Calculated properties

| formula | space group | case | observed | method | remark | result |
|---|---|---|---|---|---|---|
| V2AlC MAX phase | P63/mmc | at 6 GPa | - | DFT-LDA | - | average DOS within approximately ±0.2 eV of the Fermi level 0.520 states/eV per atom |
| half-Heusler YNiSb | - | +3.6% biaxial strain in the (001) plane | - | PET-OMAD-S (machine-learned potential) | - | energy relative to the unstrained structure 33.24 meV atom⁻¹; mean in-plane stress σ$_∥$ (positive = tensile) 6.705 GPa |
| Na (sodium) | R$\bar{3}$m, No. 166 | - | Na (Im-3m): volume = 37.98 Å³/atom (78 K, diffraction) | MACE-MPA-0 (machine-learned potential) | - | atomic volume 36.6 A^3/atom |
| half-Heusler MgAuSn | - | - | - | DFT (PBE) | - | lowest zone-center optical phonon frequency (negative if imaginary) 124.8 cm⁻¹ |
| K$_2$SiAs$_2$ | Ibam, No. 72 | - | - | r2SCAN+rVV10 | - | calculated density 2.94 g/cm3; signed distance to the hull of all other phases (positive above) -87 meV atom⁻¹; cohesive energy 3.14 eV per atom |
| CaGeN$_2$ | I$\bar{4}$2d, No. 122 | - | - | r2SCAN meta-GGA | - | r2SCAN-calculated ε$_{inf}$ 5.15 |
| LiMgF3 | Pnma | - | - | HSE06 hybrid DFT | - | theoretical bandgap 9.82 eV |
| TaMo2 | P-3m1 | - | - | r2SCAN meta-GGA | - | incompressibility 250 GPa |
| bcc strontium | - | - | - | PW91 | - | average DOS within approximately ±0.2 eV of the Fermi level 1.128 states/eV per atom; mean Fermi speed 2.883 10⁵ m/s; unscreened plasma energy averaged over polarisation directions 2.578 eV; product of resistivity and electron mean free path, averaged over directions 30.37 10⁻¹⁶ Ω m² |
| CaC2-I | I4/mmm | at 5 GPa | CaC2 (I4/mmm) at ambient pressure: a = 3.88 Å, density = 2.22 g/cm³ (specific gravity) | r2SCAN meta-GGA | - | lattice constant a 3.761 Å; unit-cell parameter c 6.314 Å; calculated density 2.384 g/cm3; mean distance to the closest neighbouring atom 1.678 Å; shortest bond length from Ca to its first coordination sphere 2.532 Å; maximum distance from Ca to its first-shell neighbors 2.732 Å |
| beta-indium(III) selenide | - | - | - | DFT-LDA | doubtful | average DOS within approximately ±0.2 eV of the Fermi level 0.127 states/eV per atom |
| LiFe4CrO8 | C2/m | - | - | r2SCAN+U | - | theoretical minimum direct band gap 2.29 eV |
| layered perovskite NaLaTiO$_4$ | - | - | - | HSE06 hybrid DFT | - | theoretical minimum direct band gap 4.37 eV |
| CaB$_2$C$_2$ | I4/mcm, No. 140 | - | - | r2SCAN meta-GGA | - | calculated density 2.70 g/cm3; signed distance to the hull of all other phases (positive above) -71 meV atom⁻¹; cohesive energy 6.37 eV per atom |
| AcRh$_3$B | Pm$\bar{3}$m, No. 221 | - | - | r2SCAN meta-GGA | the magnetic order is undecided | largest atomic magnetic moment 0.22 μ_B; volume magnetization μ$_{0M}$ 0.09 T; absolute spin polarisation at the Fermi level 50 %; min(E$_{non}$-FM) − E$_{FM}$ 3 meV per magnetic atom |
| (AsClF2)(AsCl2F) | P1 | - | - | r2SCAN+rVV10 | - | calculated density 2.79 g/cm3; cohesive energy 3.15 eV per atom |
| Ta$_3$Mo$_5$B$_7$ | Pmm2, No. 25 | - | - | DFT (PBE) | - | theoretical bandgap 0.00 eV |
| ThOCl$_2$ | P2$_1$/m, No. 11 | - | - | r2SCAN+rVV10 | - | ε$_s$ 12.7 |
| BaCrO2F | Cmcm | - | - | r2SCAN+rVV10 | - | calculated density 5.81 g/cm3; cohesive energy 5.49 eV per atom |
| GeC$_5$ | P3m1, No. 156 | - | - | DFT (PBEsol) | - | ε$_s$ 8.3 |
| CsK$_2$OI | P6$_3$/mmc, No. 194 | - | - | r2SCAN+rVV10 | - | atomic volume 32.1 A^3/atom |
| CrB-type HfAl | - | - | - | r2SCAN+rVV10 | - | largest principal plasma frequency 6.51 eV; largest minus smallest principal plasma frequency 3.02 eV |
| Lu$_2$ZrSb$_2$ | P4/nmm, No. 129 | - | - | r2SCAN+rVV10 | - | calculated density 8.86 g/cm3; signed distance to the hull of all other phases (positive above) 6 meV atom⁻¹; cohesive energy 5.15 eV per atom; total DOS at the Fermi energy 0.43 per eV per atom |
| Tl$_2$CuBeF$_6$ | Cmcm, No. 63 | - | - | r2SCAN meta-GGA | - | atomic volume 15.6 A^3/atom |